DFT results

compound & method & calculated E$_{g}$^opt (G0W0+BSE) [eV] & lowest direct exciton energy (G0W0+BSE) [eV] & calculated electron–hole binding energy counted in the optical gap E$_{opt}$ [eV] & experiment \\
\hline
βII-Li$_{3}$VO$_{4}$ & G0W0 with the Bethe-Salpeter equation (from r²SCAN) & 4.20 & 4.26 & 2.80 & optical gap 3.87 eV (single crystal, UV-visible transmission edge) \\